| Formula | Symmetry | System | Functional | Volume [Å^3/atom] | experimental value |
|---|---|---|---|---|---|
| BaCu13 | Fm-3c | - | r2SCAN | 13.9 | - |
| Ba2La7In3O3 | Cmmm | - | PBE | 27.8 | - |
| NaHf2N3 | Cmcm | - | HSE06 | 14.5 | - |
| trigonal GeSi3C3Sn | P3m1 | uniaxial [1-100] strain of +0.5% | GFN1-xTB (tight binding) | 14.4 | - |
| SrNi2Ge2 | I4/mmm | - | PBEsol | 17.3 | - |
| monoclinic RbV2O5 | Cc | - | r²SCAN+U | 16.6 | - |
| tetragonal Li2PbZrF8 | I-4 | - | r2SCAN | 12.5 | - |
| monoclinic TiGe2O6 | C2 | - | PBE | 16.1 | - |
| tetragonal MgGa2S4 (magnesium gallium sulfide) | I-4 | - | r²SCAN+rVV10 | 21.8 | MgGa2S4 (C2/c): volume = 20.81 Å³/atom (diffraction) |
| zinc-blende gallium monophosphide | - | (001) plane strained biaxially by +1.5% | rSCAN | 20.9 | unstrained GaP (F-43m): volume = 20.24 Å³/atom (diffraction) |
| triclinic Si7O2N7H3 | P1 | - | PBEsol | 12.9 | - |
| rhombohedral Li2MoO4 (lithium orthomolybdate) | R3 | - | PBE | 18.1 | Li2MoO4 (R-3): volume = 13.49 Å³/atom (150 K, diffraction) |